First-principles data

r2SCAN predicts that KLiCoO2 (space group P21/c, no. 14) has a volume of 13.2 Å³/atom.

PET-MAD-S 1.6 (machine-learned potential) predicts that NaAlGa (space group P4/nmm) has a volume of 21.4 Å³/atom.

PBE predicts that ordered Hg0.5Zn0.5SnO3 (space group R3, no. 146) (biaxially strained by -1.2% in the (0001) plane) has a volume of 12.8 Å³/atom.

PET-OMat-S (machine-learned potential) gives 3R-calcium disilicide (space group R-3m, no. 166) (uniaxially strained by +2.4% along [1-100]) a volume of 23.0 Å³/atom. In the lab, unstrained CaSi2 (P-3m1) shows a volume of 22.25 Å³/atom (diffraction).

HSE06 gives LiSi(CN2)N (space group P3m1) a volume of 9.9 Å³/atom.

LDA predicts that BaPbW2O8 (space group I-4, no. 82) has a volume of 14.9 Å³/atom.

r2SCAN gives lanthanum gallate (LaGaO3) (space group P4/mbm, no. 127) a volume of 11.8 Å³/atom. As measured, LaGaO3 (Pnma) has a volume of 11.78 Å³/atom (diffraction).

MACE-MPA-0 (machine-learned potential) predicts that beta′-CuZn (under 4 GPa pressure) has a volume of 12.6 Å³/atom. When CuZn (Pm-3m) at ambient pressure is measured, the volume is 12.77 Å³/atom (diffraction).

optB86b-vdW gives NaZnP (space group P4/nmm) a volume of 18.6 Å³/atom.

LDA predicts that AgAl3 (space group P4/mmm, no. 123) has a volume of 15.8 Å³/atom.

r2SCAN gives SrNi2Si2 (space group I4/mmm, no. 139) a volume of 16.6 Å³/atom.

r2SCAN predicts that VRe3 (space group Pm-3n, no. 223) has a volume of 14.5 Å³/atom.

r2SCAN+U+rVV10 gives Tl2NiMnBr6 (space group P4/mbm, no. 127) a volume of 27.4 Å³/atom.

PET-OMat-S (machine-learned potential) gives TiCoMoAl (space group F-43m, no. 216) a volume of 14.3 Å³/atom.

r2SCAN+rVV10 predicts that CsYCdSe3 (space group Cmcm, no. 63) has a volume of 31.1 Å³/atom. Experiment gives it a volume of 30.91 Å³/atom (153 K, diffraction).

r2SCAN+rVV10 gives europium ditelluride (EuTe2) (space group I4/mcm, no. 140) a volume of 32.2 Å³/atom.